crystal & symmetry & system & method & remark & result & experiment \\
\hline
MgAu2In & Pm & - & r2SCAN meta-GGA & - & plasma frequency ω$_p$ 7.44 eV; root-mean-square Fermi velocity 11.7 ×10⁵ m/s; interconnect figure of merit ρλ 10.9 ×10⁻¹⁶ Ω m²; lowest plasma frequency ω$_p$ 6.76 eV; highest plasma frequency ω$_p$ in any direction 8.39 eV; ρλ product along the best axis 8.97 ×10⁻¹⁶ Ω m² & - \\
Sc$_2$MnCo$_2$ intermetallic & Immm & - & r2SCAN meta-GGA & - & abs(C$_Q$) for Mn 62.0 MHz; highest pure quadrupole resonance frequency of manganese 18.6 MHz; V$_{zz}$ at the Co nucleus 1.06 ×10²¹ V/m²; asymmetry parameter η of the Co EFG tensor 0.92; abs(C$_Q$) for Co 10.8 MHz; highest pure quadrupole resonance frequency of cobalt 2.09 MHz & - \\
Mg$_4$Ni$_3$Cu intermetallic & P4/mmm & - & r2SCAN meta-GGA & - & Ni 3d orbital occupancy per atom 9.1; occupied Ni 3d band center relative to the Fermi level -1.68 eV; Cu 3d orbital occupancy per atom 9.9; occupied Cu 3d band center relative to the Fermi level -3.31 eV & - \\
ordered Ge$_{0.4375}$Si$_{0.5625}$ & Pm & - & r2SCAN meta-GGA & - & one-dimensional rms displacement of Ge atoms at 0 K 0.040 Å; one-dimensional rms displacement of Si atoms at 0 K 0.048 Å & - \\
rock-salt SnTe & Fm-3m & - & r²SCAN+rVV10 & - & formation enthalpy -0.29 eV/atom & formation enthalpy -60.7 kJ/mol (298 K) \\
MgY$_2$SiO$_6$ & R$\bar{3}$ & neutral missing silicon atom, 40-atom simulation cell & DFT (PBEsol) & - & net μ$_{spin}$ per cell 4 Bohr magnetons; maximum atom-resolved spin moment 0.423 Bohr magnetons & - \\
CsKBr$_2$F$_2$ & I4mm & - & HSE06 hybrid DFT & - & calculated band gap 3.51 eV & - \\
Bi$_2$AlSe$_2$BrCl$_4$ & P$\bar{1}$ & - & r²SCAN shifted to the HSE06 gap + spin-orbit coupling & - & calculated onset energy in excess of the band gap E$_g$ 0.51 eV; photon energy hν at the 10 per micron onset of direct absorption 2.25 eV; α at 589 nm (direct transitions only) 3.8 per μm; theoretical maximum power conversion efficiency of a 0.5 μm thick solar cell from direct absorption 17.2 % & - \\
NiTi intermetallic & P31m & uniaxial strain ∥ [0001]: +1% & r2SCAN meta-GGA & - & calculated band gap 0.00 eV & unstrained NiTi (austenite, Pm-3m): band gap 0 eV (metallic, no gap) \\
BiTa3O9 & P21/m & - & r²SCAN shifted to the HSE06 gap & - & refractive index n for 589 nm light polarised at 10° to the c axis 2.25; n$_b$(589 nm) 2.37; index of refraction at 589 nm approximately perpendicular to the bc-plane 2.37 & - \\
silver bismuth chloride AgBiCl$_4$ & C2/c & - & r2SCAN meta-GGA & - & volume per atom 31.5 Å3/atom & - \\
magnesium protactinium fluoride MgPaF$_6$ & I4/m & - & r2SCAN meta-GGA & - & volume per atom 17.9 Å3/atom & - \\
ordered Sc$_{0.625}$Ga$_{0.375}$N & Pmmm & - & GW (G₀W₀@HSE06) & - & calculated min. direct gap 1.917 eV & - \\
MgCuSn & P-62m & - & r2SCAN meta-GGA & - & worst-axis ρ$_{0λ}$ 19.3 ×10⁻¹⁶ Ω m² & - \\
TaMo intermetallic & Imma & - & MACE-MPA-0 (machine-learned potential) & - & volume per atom 16.8 Å3/atom & - \\
TlHoSiS4 & P21/m & - & r²SCAN+rVV10 & - & V$_{zz}$ at the Tl nucleus 6.52 ×10²¹ V/m²; asymmetry parameter η of the Tl EFG tensor 0.10; V$_{zz}$ at the Si nucleus -1.08 ×10²¹ V/m²; asymmetry parameter η of the Si EFG tensor 0.28 & - \\
GeRu$_3$O$_8$ (210) & Pmmm & - & r2SCAN meta-GGA & - & surface formation energy 1.60 J/m2 & - \\
Mg7Zn5 & C2/m & - & r2SCAN meta-GGA & - & real part of the dielectric constant at a wavelength of 633 nm -39; imaginary dielectric function ε$_2$(633 nm) 28 & - \\
In2CoNiSb2 & R3m & - & MACE-MPA-0 (machine-learned potential) & - & elastic stiffness coefficient c$_{44}$ 40.59 GPa; Poisson's ratio (Hill) 0.298; polycrystalline longitudinal elastic wave velocity v$_l$ 3.898 km/s; S-wave velocity of the polycrystalline material 2.092 km/s; Debye temperature (elastic) 254.8 K & - \\
bismuth gallium oxide Bi$_3$Ga$_5$O$_{12}$ & Ia$\bar{3}$d & native bismuth interstitial, under the most favorable growth conditions for the defect & r²SCAN with HSE06 band edges & further charges may be stable & formation energy (charge +1, Fermi level at VBM) 4.34 eV; formation energy (charge 0, Fermi level at VBM) 7.69 eV; formation energy (charge -1, Fermi level at VBM) 10.84 eV & - \\
PtZrSe$_3$Te & P3m1 & - & DFT-LDA & - & formation enthalpy -0.77 eV/atom & - \\
α-quartz-type ferric orthophosphate & P3$_1$21 & - & r²SCAN+U & - & modulus of rigidity 18.4 GPa; tensile modulus 44.5 GPa; Poisson's ratio ν 0.21; density 3.02 g cm⁻³; modulus of hydrostatic compression 25.0 GPa; elastic anisotropy (universal index) 0.77 & density 3.02 g/cm³ (α, trigonal), bulk modulus 24.2 GPa (high-pressure neutron powder diffraction) \\
C$_6$H$_9$ClN$_2$O$_2$ & C2/c & - & r²SCAN+rVV10 & - & shortest H–O distance 1.00 Å; shortest H–N distance 1.04 Å; shortest C–H distance 1.09 Å; shortest C–N distance 1.32 Å; shortest C–O distance 1.32 Å; d$_{NN}$(C–C) 1.35 Å & - \\
ditantalum silicide & I4/mcm & lutetium-on-tantalum substitution, 1 of 16 replaced & AM05 & doubtful: it includes the strain energy of another functional's geometry & substitutional energy 0.61 eV & - \\